First-principles data

[DFT (r2SCAN)] C1 Cl1 N1 Ni1 (Immm, No. 71): formation energy = -0.11 eV atom⁻¹
[DFT (r2SCAN)] RuAt2 (Fd-3m): formation energy = 0.14 eV atom⁻¹
[DFT (PBE)] In2 La1 Pd1 (Cmcm, No. 63): formation energy = -0.67 eV atom⁻¹
[DFT (PBE)] C2 Nb1 Ti1 (I41/amd, No. 141) (remark: doubtful: it includes the strain energy of another functional's geometry): formation energy = -0.79 eV atom⁻¹
[rev-vdW-DF2] cubic RbClO4: formation energy = -0.68 eV atom⁻¹; vs lab value: RbClO4 (Pnma): formation enthalpy = -437.19 kJ/mol (298 K)
[DFT (r2SCAN)] B2 Co1 Ta1 (Pnma, No. 62): formation energy = -0.61 eV atom⁻¹
[DFT (r2SCAN)] Ir3 P2 Sc3 Sn1 (P-6, No. 174): formation energy = -1.07 eV atom⁻¹
[RPBE] SnP3 (R-3m): formation energy = 0.00 eV atom⁻¹
[PET-MAD-S 1.6 (machine-learned potential)] Si6 Ti2 W1 (C2/m, No. 12): formation energy = -0.34 eV atom⁻¹
[DFT (r2SCAN)] LiPd4In3 (Im-3m): formation energy = -0.60 eV atom⁻¹
[DFT (r2SCAN)] Sc5 Si3 (P63/mcm, No. 193): formation energy = -0.81 eV atom⁻¹; vs lab value: formation enthalpy = -0.9316 eV/atom (solute-solvent drop calorimetry at 1473 K)
[DFT (r2SCAN)] In1 Pd2 Y1 (P63/mmc, No. 194): formation energy = -0.88 eV atom⁻¹